Tables give the ionization potential of nickel (Ni) as 7.64 eV. The measured ionization potential of rhodium (Rh) is 7.46 eV. The ionization potential of ruthenium (Ru) is 7.36 eV. What is the ionization potential of osmium (Os)? It is 8.44 eV. Magnesium (Mg)'s ionization potential is 7.65 eV. In the gas phase, iridium (Ir) has an ionization potential of 8.97 eV as a free atom.